Computed values

HSE06 with spin-orbit coupling run on Cd3GeTe4 (I-42m) finished: calculated E_gap = 1.4 eV
r²SCAN run on Zr₃HfCN₃ (Pm-3m) finished: ε2^inter(0.5 eV) = 78, ε2^inter(0.75 eV) = 17, ε2^inter(1 eV) = 5.8, ε2^inter(1.25 eV) = 3.3, ε2^inter(1.5 eV) = 3.0, ε2^inter(2 eV) = 1.9
r²SCAN run on InAgCaSi₂ (I-4m2) finished: E_f = -0.2 eV per atom
r²SCAN run on Ru₂FeTa₃ (Cmmm) finished: minimum tantalum–iron bond distance d_min = 2.67 angstrom, minimum tantalum–ruthenium bond distance d_min = 2.70 angstrom
r²SCAN run on ordered Ge₀.₂₅Si₀.₇₅ (R-3m) finished: calculated minimum direct band gap = 1.48 eV
PBEsol run on La3Y5ScGa6 (F222) finished: atomic volume = 26 A^3/atom
r²SCAN run on Pt₄V (I4/m) finished: incompressibility = 246 GPa
r²SCAN+rVV10 run on In2GeTe (I-42d) finished: total magnetic moment per atom = 0.0 μB per atom
r²SCAN+rVV10 with HSE06 band edges run on Ba13Sn8Si6As22 (I-42m), In on Sn's site, in the growth that favours it most (remark: further charges may be stable) finished: E_f(q = 0, EF = E_VBM) = 0.59 eV, E_f(q = -1, EF = E_VBM) = 1.03 eV
LAK run on IrBa₂O₄ (I4/mmm), +1% biaxial strain in the (110) plane, other dimensions held finished: calculated E_gap = 0.0 eV [experiment: IrBa2O4 (I4/mmm): band gap = 0.11 eV (film, 295 K, optical absorption edge)]
r²SCAN+rVV10 shifted to the HSE06 gap run on C₁₁H₂₁O₂P (P-1) finished: n(589 nm) at 34° from c = 1.59, real part of the refractive index at 589 nm with the electric field 45° off the a axis = 1.65, 589 nm refractive index along an indicatrix axis inclined at 51° to b = 1.72
r²SCAN run on Al₂CaSr₅O₈F₂ (Fmm2) finished: r2SCAN band gap without spin-orbit coupling = 5.14 eV
rVV10 run on TaHf₂TiSe₈ (P2/m), vanadium-for-Hf substitution (site 1 of 2), 1 in 4 finished: density of states N(E) averaged over approximately EF ± 0.4 eV = 0.480 states/eV per atom, spin polarization around the Fermi energy = 26.96 %, total magnetic moment per cell = 1.59 μ_B, largest local spin magnetic moment μ_spin = 1.420 μ_B
r²SCAN run on Zn₂Zr₆Mg (C2/m) finished: intraband plasma frequency = 2.84 eV, root-mean-square Fermi velocity = 2.78 ×10⁵ m/s, electrical resistivity times electron MFP = 18.4 ×10⁻¹⁶ Ω m², lowest free-carrier plasma energy = 2.64 eV, largest principal value of ωp = 3.02 eV, product of resistivity and electron mean free path along the most favourable axis = 16.8 ×10⁻¹⁶ Ω m²
r²SCAN run on Ga₂Zn₃Rh₂ (C2/m) finished: reflectance dip wavelength = 660 nm, R_min at the reflectivity dip = 45 %
r²SCAN run on Ca2AuGa3Al4 (P-4m2) finished: E_f = -0.5 eV per atom
r²SCAN+U run on Lu5Mo2O12 (C2) finished: calculated minimum direct band gap = 1.32 eV
r²SCAN with spin–orbit coupling run on InMnTiHf (P4mm) finished: spin magnetization = 0.13 T
r²SCAN+D3(BJ)+SOC run on Hf3TiSe8 (P-3m1), neutral Hf vacancy (site 2 of 2), 36-atom cell, from the pure elements (remark: doubtful: it includes the strain energy of another functional's geometry) finished: formation enthalpy = 8.1 eV
r²SCAN run on Bi₂Pd₃Sb (Cmcm) finished: calculated E_gap = 0.0 eV
r²SCAN run on AuPd₂W (P4/mmm) finished: elastic shear modulus = 70.5 GPa, Young's modulus of elasticity = 190 GPa, Poisson ratio (ν) = 0.34, mass density = 15.8 g/cm^3, inverse volume compressibility = 202 GPa, elastic anisotropy index Aᵁ = 0.78
LC-ωPBE run on InScCs₂I₄Br₂ (P-1) finished: calculated E_gap = 7.4 eV
HSE06 run on Ti₂O₉P₂ (P-1), Cl-for-O substitution, site 2i at 0.13 0.78 0.98 (remark: further charges may be stable) finished: (1+/0) thermodynamic transition level above the valence band edge = 3.80 eV, (1+/0) thermodynamic transition level below the conduction band edge = 1.00 eV
G0W0+BSE run on AgCN (R3m) finished: Eb (lowest direct exciton) = 1.003 eV, excitation energy of the lowest-lying bright excitonic state = 5.012 eV, index of refraction at 589 nm (excitons included) = 1.883 [experiment: refractive index = 1.685 (trigonal, at 589 nm, in the basal plane)]
r²SCAN+rVV10 run on C₃₀H₃₂N₂O₈ (P-1) finished: average Bader charge of C = 0.32 e, average Bader charge of H = 0.08 e, average Bader charge of O = -1.18 e, average Bader charge of N = -1.37 e
vdW-DF2 run on monoclinic CuF₂ (remark: in its own antiferromagnetic order) finished: total magnetic moment per atom = 0.0 μB per atom
r²SCAN run on Rb₃ScP₂O₈ (P-3m1) finished: distance to the convex hull = 0.0 meV/atom, atomisation energy per atom = 5.31 eV per atom, mass density = 3.83 g/cm^3
PET-OMat-S (machine-learned potential) run on Ti3VCrN5 (R3m) finished: E_f = -1.4 eV per atom
r²SCAN+U run on OsMn₂TlO₈ (Cmmm) finished: E_f = -1.4 eV per atom
r²SCAN run on Ti₂Sc (Pmmn) finished: Sc 3d partial density of states at the Fermi level per eV per Sc atom = 0.46, Ti 3d partial density of states at the Fermi level per eV per Ti atom = 0.65
r²SCAN with HSE06 band edges run on θ-Al2O3 (C2/m), C on O's site, site 4i at 0.5 0 0.76, in the growth that favours it most (remark: further charges may be stable) finished: formation energy with the Fermi level at midgap = 3.96 eV
r²SCAN run on MnSnSbO6 (C2/c), 119Sn Mössbauer spectrum finished: isomer shift (IS) at the Sn site relative to CaSnO₃ or SnO₂ = 0.20 mm/s, Mössbauer quadrupole splitting of tin = 1.15 mm/s, electric field gradient Vzz at Sn = -12.9 ×10²¹ V/m², tin electric field gradient (EFG) asymmetry parameter = 0.67